Simulation summary

r2SCAN+U run on gadolinium molybdenum oxide Gd2Mo2O7 [I41/a, no. 88] finished: site moments (Gd) = 6.85 μB, site moments (Mo) = 1.16 μB; vs experiment: Gd2Mo2O7 (pyrochlore, Fd-3m): ordered moment 5.7 μB (for Gd, saturation value, neutron diffraction), ordered moment 1 μB (for Mo, saturation value, neutron diffraction)
r2SCAN, from the Fermi surface run on barium niobium oxide Ba8Nb7O24 [P3m1, no. 156] finished: mean plasma frequency = 1.01 eV
r2SCAN with HSE06 band edges run on lead zirconium titanium oxide Pb4ZrTi3O12 [I4mm, no. 107], point defect V_Zr, under the most favorable growth conditions for the defect (remark: further charges may be stable) finished: formation energy with Fermi level at valence band top (charge 0) = 4.69 eV, formation energy with Fermi level at valence band top (charge -1) = 5.23 eV, formation energy with Fermi level at valence band top (charge -2) = 6.10 eV, formation energy with Fermi level at valence band top (charge -4) = 6.67 eV
DFT (r2SCAN) run on In-Au-Bi compound InAu2Bi [Pmmn, no. 59] finished: lowest optical phonon at the zone centre (negative if imaginary) = 25.02 cm⁻¹
DFT (r2SCAN) run on scandium niobium oxide Sc6NbO12 [R-3, no. 148] finished: computed band gap = 0.0 eV
r2SCAN+rVV10 run on CsYBe2Cl8 [R-3] finished: field gradient Vzz (Be) = -0.38 ×10²¹ V/m², field gradient's asymmetry (Be) = 0.00, quadrupole coupling size (Be) = 0.482 MHz, highest NQR line (Be) = 0.241 MHz
r2SCAN+rVV10 run on Mn2SnTe4 [Pnma] finished: sizes of spin moments (with spin-orbit coupling, Mn) = 4.40 μB
r2SCAN+rVV10 run on C20H10N4O2 [P-1, no. 2] finished: bulk over shear modulus = 2.37, longitudinal sound speed = 4.19 km/s, transverse sound speed = 2.18 km/s, mean sound speed = 2.44 km/s, Debye temperature = 340 K, minimum lattice thermal conductivity = 1.0 W/(m K)
PET-OMat-S (machine-learned potential) run on ZnSc4As4S [R3m, no. 160] (remark: without LO-TO splitting) finished: top optical phonon = 355 cm-1
DFT (r2SCAN) run on Bi2GaAlO6 [P21/c] finished: electrons per atom (filled shells, Bi 6s) = 1.8, band centre from the valence band top (filled shells, Bi 6s) = -8.47 eV, electrons per atom (filled shells, Bi 6p) = 1.2, band centre from the valence band top (filled shells, Bi 6p) = -4.13 eV, electrons per atom (filled shells, Ga 4s) = 0.5, band centre from the valence band top (filled shells, Ga 4s) = -6.88 eV
DFT-PBEsol run on InNbO4 [P2/c], -1% biaxial strain in the (001) plane finished: volume = 12 Å³/atom; vs experiment: unstrained InNbO4 (P2/c): volume 11.96 Å³/atom (diffraction)
hybrid DFT (HSE06) run on gallium rhenium oxide GaReO4 [C2/m, no. 12] finished: net moment = 0.0 μB/atom
DFT (r2SCAN) run on barium ruthenium oxide Ba5Ru2O10 [C2221, no. 20], temperature: 300 K finished: frequency below which heat is carried (50%) = 39 cm-1, frequency below which heat is carried (90%) = 389 cm-1
DFT (r2SCAN) run on Y-Sc-Ni compound YScNi [C2/m, no. 12] finished: mean Bader charge (Y) = 1.18 e, mean Bader charge (Sc) = 0.86 e, mean Bader charge (Ni) = -2.04 e
MS0 run on BaTiNb2O8 [P-3m1] finished: mean electron mass = 1.18 m_e
hybrid DFT (HSE06) run on wurtzite ZnSe [P63mc] finished: computed band gap = 2.5 eV; vs experiment: band gap 2.8 eV (wurtzite)
DFT-PBEsol run on cobalt iridium nickel silicide CoIrNi2Si4 [Pmm2, no. 25] finished: net moment = 0.0 μB/atom
DFT (r2SCAN) run on NaMg3Al6Si6O18(BO3)3(OH)4 [R3m] finished: electron density of states mass = 0.52 m_e, effective density of conduction states at 300 K = 9.4e+18 per cm³, distance to the next conduction band = 1.76 eV, hole mass = 4.6 m_e, hole density of states mass = 4.9 m_e, effective density of valence states at 300 K = 2.7e+20 per cm³
DFT (r2SCAN) run on Mg-Ti-Pt compound Mg2TiPt3 [P4/mmm, no. 123] finished: Curie Weiss temperature = 317 K
r2SCAN+rVV10 run on NaLa3Te4 [P63/mmc], (0001) surface finished: surface energy = 0.4 J/m2
DFT (r2SCAN) run on Mo-Pd-Cu compound MoPd2Cu [P4/mmm, no. 123] finished: reflectance (450 nm) = 64 %, reflectance (550 nm) = 62 %, reflectance (633 nm) = 60 %, reflectance (650 nm) = 60 %
r2SCAN+rVV10 shifted to the HSE06 gap run on Na2PmYTe4 [P2/m] finished: refractive index at long wavelengths = 2.63, electronic permittivity = 6.91, refractive index at 589 nm = 3.00, birefringence at long wavelengths = 0.169, birefringence at 589 nm = 0.319, onset of direct absorption at 1 per μm = 2.74 eV
DFT (r2SCAN) run on monoclinic double perovskite Sr2LuTaO6 finished: electrons per atom (filled shells, Lu 5d) = 1.3, band centre from the valence band top (filled shells, Lu 5d) = -2.49 eV, electrons per atom (filled shells, Lu 4f) = 14, band centre from the valence band top (filled shells, Lu 4f) = -1.27 eV, electrons per atom (filled shells, Ta 5d) = 2.4, band centre from the valence band top (filled shells, Ta 5d) = -3.40 eV
DFT (r2SCAN) run on calcium iridium antimonide CaIrSb [Pnma, no. 62] finished: states at Fermi level with spin-orbit coupling = 0.50 per eV per atom
DFT (r2SCAN) run on Mo/ZnS(001) finished: interface energy = 1.47 J/m²
r2SCAN+U shifted to the HSE06 gap run on V(PO4)(OH) [P-1, no. 2] finished: refractive index at long wavelengths = 1.97, electronic permittivity = 3.87, refractive index at 589 nm = 2.05, birefringence at long wavelengths = 0.097, birefringence at 589 nm = 0.116, Abbe number = 12
DFT (r2SCAN) run on Hf-Rh-Zn compound Hf3Rh2Zn3 [P-62m, no. 189] finished: states at the Fermi level = 0.53 per eV per atom
DFT (r2SCAN) run on Y-Sc-Ag compound YScAg2 [P4/mmm, no. 123] finished: field gradient Vzz (Ag) = 3.52 ×10²¹ V/m², field gradient's asymmetry (Ag) = 0.94
DFT (r2SCAN) run on calcium rhodium oxide CaRhO3 [P6322, no. 182] finished: states at the Fermi level per eV per atom of its element (Ca 3d) = 0.032, states at the Fermi level per eV per atom of its element (Rh 4d) = 0.80, states at the Fermi level per eV per atom of its element (O 2p) = 0.21
r2SCAN+rVV10 run on hexagonal Ru(0001) deposited on cubic LaTe(100) finished: work of separation = 2.32 J/m², shortest distance across = 2.68 Å, contact potential = 2.33 eV
DFT (r2SCAN) run on SrIn2Sn2 [I4/mmm] finished: interband ε2 (0.5 eV) = 27, interband ε2 (0.75 eV) = 11, interband ε2 (1 eV) = 7.3, interband ε2 (1.25 eV) = 6.8, interband ε2 (1.5 eV) = 8.2, interband ε2 (2 eV) = 25
hybrid DFT (HSE06) run on chromium niobium sulfide CrNb2S6 [C2/m, no. 12] finished: computed band gap = 0.0 eV